Computed values

trigonal SiGe [P3m1, trigonal] was studied in GFN1-xTB (tight binding), where its volume equals 23.2 Å3/atom. Within BEEF-vdW, rhombohedral ZnHg3Te4 [R3m, rhombohedral] (remark: without LO-TO splitting) is found to have a highest phonon wavenumber at q = 0 (without LO–TO splitting) of 160 1/cm. Within r2SCAN+rVV10 with HSE06 band edges, fluorine at the sulfur position (F_S) in monoclinic Ca2Sb2S5 [P2_1/c, monoclinic] (4e (0.5, 0.01, 0.65), under optimal growth conditions for forming this defect) is found to have a defect formation energy at the valence band maximum (q = +1) of 0.40 eV and a defect formation energy at the valence band maximum (q = -1) of 2.62 eV. Within r2SCAN+rVV10, rhombohedral NaTbSe2 [R-3m, rhombohedral] (at T = 300 K) is found to have an upper cut-off frequency enclosing 50% of the integrated spectral thermal conductivity κ(ω) for 100 nm grains of 71 1/cm and an upper cut-off frequency enclosing 90% of the integrated spectral thermal conductivity κ(ω) for 100 nm grains of 144 1/cm. Bismuth at the molybdenum position (Bi_Mo) in γ-molybdenum monocarbide (1/18 substitution) was studied in DFT-PBEsol, where its substitutional energy equals 7.40 eV. Within DFT-r2SCAN, trigonal Zr2O [P-31m, trigonal] is found to have a C11 of 290 GPa, a C12 of 117 GPa, a C13 of 102 GPa, a C33 of 307 GPa, a C44 of 106 GPa and a C15 of -21.3 GPa. Within DFT-r2SCAN, monoclinic KBiP2S6 [P2_1, monoclinic] (remark: signs depend on the cell's orientation) is found to have an e14 component of the piezoelectric stress tensor of 0.05 C/m², an e16 component of the piezoelectric stress tensor of -0.43 C/m², an e21 component of the piezoelectric stress tensor of -0.67 C/m², an e22 component of the piezoelectric stress tensor of -1.08 C/m², an e23 component of the piezoelectric stress tensor of -0.25 C/m² and an e25 component of the piezoelectric stress tensor of -0.01 C/m². Within r2SCAN+rVV10, against HSE06's band edges, a carbon interstitial defect (C_i) in TlI-type tin monosulfide is found to have a donor ionisation energy (E_C − E_D) of 0.45 eV, an acceptor charge transition level referenced to the VBM of 0.12 eV and a deepest defect transition level, from the nearer of the VBM and CBM of 0.12 eV. trigonal GeSiTe3 [P-31m, trigonal] (at T = 600 K) was studied in r2SCAN+rVV10 (remark: metallic, and in good metals electrons carry most of the heat; the lattice part leaves out scattering by electrons, so may be too high), where its lattice thermal conductivity κ_L in the a direction equals 1.5 W/m-K, its b-axis lattice thermal conductivity equals 1.5 W/m-K and its lattice thermal conductivity κ_l in the c direction equals 0.54 W/m-K. In0.25Ga0.75As0.25Sb0.75/In0.4375Ga0.5625As0.75Sb0.25, (001) orientation, at the in-plane lattice constant of GaSb was studied in HSE06 + SOC, where its conduction band offset E_c(In0.4375Ga0.5625As0.75Sb0.25) − E_c(In0.25Ga0.75As0.25Sb0.75) equals -0.406 eV, its valence band offset E_v(In0.25Ga0.75As0.25Sb0.75) − E_v(In0.4375Ga0.5625As0.75Sb0.25) equals 0.187 eV, its theoretical band gap E_g of In0.25Ga0.75As0.25Sb0.75 equals 0.323 eV and its theoretical band gap E_g of In0.4375Ga0.5625As0.75Sb0.25 equals 0.103 eV. Within G0W0 with spin-orbit coupling, wurtzite-derived zinc antimony nitride is found to have a theoretical E_g of 1.47 eV. In the lab, Zn2SbN3 (alloy, P63mc) shows a band gap of 1.55 eV (film, 4.25 K, near-band-edge photoluminescence). A neutral vacancy on the germanium sublattice (V_Ge) (site 1 of 4) in triclinic Sn3Ge4Si5 [P1, triclinic] (24 atoms/cell) was studied in DFT-HSE06, where its near-Fermi-level density of states (DOS, window half-width ≈ 0.4 eV) equals 0.138 states/eV per atom. A sulfur-on-germanium antisite defect (S_Ge) in tetragonal germanium disulfide (GeS2) [I-42d, tetragonal] was studied in DD-RSH-CAM, where its E(+/2+) - E_VBM equals 0.99 eV, its E_CBM - E(+/2+) equals 3.43 eV, its E(0/+) - E_VBM equals 1.66 eV, its E_CBM - E(0/+) equals 2.77 eV, its E(−/0) - E_VBM equals 2.56 eV and its E_CBM - E(−/0) equals 1.87 eV. SrLaAuS3 [P21/m] was studied in r2SCAN+rVV10 shifted to the HSE06 gap, where its theoretical blueshift of the absorption onset from the bandgap equals 0.04 eV, its direct absorption edge (α = 10 μm⁻¹) equals 3.24 eV, its direct absorption coefficient at 589 nm equals 2.7 per μm and its limiting efficiency of a 0.5-micrometre-thick solar cell based on the direct absorption spectrum equals 24.9 %. monoclinic hexavanadium tridecaoxide (V6O13) [C2/m, monoclinic] was studied in DFT-r2SCAN, where its E_form equals -2.59 eV/atom. Experiment gives it a formation enthalpy of -1062 kcal/mol (298 K). Within DFT-r2SCAN, monoclinic titanyl sulfate (TiO(SO4)) [C2/c, monoclinic] is found to have a bulk modulus divided by modulus of rigidity of 1.51, a compressional wave velocity of 6.56 km/s, a transverse elastic wave velocity v_t of 3.89 km/s, an average speed of sound of 4.31 km/s, a Debye temp. of 560 K and a lower limit of lattice thermal conductivity of 1.5 W/m-K. baddeleyite titanium dioxide was studied in DFT-r2SCAN, where its hull distance equals 41 meV atom⁻¹, its atomisation energy per atom equals 6.74 eV/atom and its crystal density equals 4.57 g/cm³. When it is measured, the density is 4.72 g/cm³ (akaogiite). When TiO2 (phase not stated) is measured, the cohesive energy is 6.45 eV per atom (heats of formation). Within r2SCAN+rVV10, monoclinic C13H9BrOS [P2_1, monoclinic] is found to have a hull distance of 230 meV atom⁻¹, an atomisation energy per atom of 5.16 eV/atom and a crystal density of 1.76 g/cm³. ZnPd2In [Fm-3m] was studied in DFT-PBEsol, where its bulk modulus equals 152 GPa. Within DFT-r2SCAN, cubic K3Ca4F12 [Im-3, cubic] is found to have an E_form of -3.54 eV/atom. A neutral vacancy on the titanium sublattice (V_Ti) in pre-perovskite lead titanate [I4/m, tetragonal] (Ti-rich limit) was studied in DFT-r2SCAN, where its formation energy before geometry optimization equals 16.60 eV and its net magnetic moment change Δμ equals 2 Bohr magnetons. The (001) surface of CdHgTe2 [Pnma] (6.0 Å film) was studied in WC, where its surface EA equals 4.03 eV. Within DFT-r2SCAN, the (100) surface of Pt4Cu3Sn [I4/mmm] (8.0 Å film) is found to have a work function φ of 4.95 eV. Within r2SCAN+U, spinel ZnFe2O4 [Fd-3m] is found to have a dν/dP of the highest-wavenumber mode of 5.0 cm-1/GPa, a Gruneisen parameter of the highest phonon mode of 1.38, a γ_min for phonon modes with ω ≥ 50 cm-1 of 0.0 and a bulk modulus B of 185 GPa. When ZnFe2O4 (Fd-3m) is measured, the bulk modulus is 166 GPa (normal spinel, powder). Sulfur at the chlorine position (S_Cl) in PbFCl-type neodymium oxychloride was studied in r2SCAN with HSE06 band edges (remark: further charges may be stable), where its emission FWHM at 300 K for electron capture in charge state 0 equals 0.57 eV. tetragonal SrCa3Mg4 [P4/mmm, tetragonal] was studied in MGGAC, where its near-Fermi-level density of states (DOS, window half-width ≈ 0.4 eV) equals 0.745 states/eV per atom. Within r2SCAN+rVV10, Se-As glass (47 at.% As, balance Se) (remark: a learned potential made the glass; its conductivities tend to be high) is found to have an amorphous limit of thermal conductivity (Cahill–Pohl) at 300 K of 0.26 W/m-K, a Cahill minimum lattice thermal conductivity κ_min at high temperature of 0.26 W/m-K, a P-wave velocity V_P of 2.16 km/s and a shear sound velocity of 1.13 km/s. monoclinic Ti8ZnPt3 [C2/m, monoclinic] was studied in SevenNet-l3i5 (machine-learned potential), where its Hill shear modulus equals 36.90 GPa, its polycrystalline Young's modulus (Hill) equals 102.5 GPa, its Γ-point frequency of the computational cell's topmost phonon branch equals 271.0 1/cm, its energy of mixing ΔE_mix (reference states: Ti2Pt and Ti2Zn, both in space group I4/mmm) equals 10.79 meV atom⁻¹, its Poisson's ratio (Voigt–Reuss–Hill average) equals 0.389 and its polycrystalline P-wave velocity equals 4.775 km/s. perovskite-type Mn4C [Pm-3m] (+3.6% uniaxial strain along [001]) was studied in DFT (LDA) (remark: doubtful: the run may have ended in a false, metastable or unconverged electronic or spin state), where its near-Fermi-level density of states (DOS, window half-width ≈ 0.2 eV) equals 1.352 states/eV per atom and its largest local magnetic moment (spin contribution) equals 0.002 Bohr magnetons. tetragonal Zr4AgZn5 [P4/mmm, tetragonal] was studied in DFT-r2SCAN, where its unscreened Drude ħω_p equals 2.55 eV, its lowest principal unscreened plasma frequency equals 1.57 eV, its ħω of the lowest plasmon equals 14.56 eV, its percentage of solar radiation absorbed by an opaque slab equals 42 %, its T_lum (film thickness 10 nm) equals 20 % and its width of the hyperbolic region equals 0.00 eV. Within r2SCAN+U, monoclinic Ag3UCl2F6 [C2/m, monoclinic] is found to have a V_zz at the Cl nucleus of -9.99 ×10²¹ V/m², a Cl-site field-gradient asymmetry parameter of 0.57, a Cl quadrupolar coupling constant C_Q (absolute value) of 19.7 MHz and a highest zero-field quadrupole resonance frequency of the Cl nuclei of 10.4 MHz. monoclinic WTeSe [C2/m, monoclinic] was studied in r2SCAN+rVV10, where its volume equals 23.9 Å3/atom.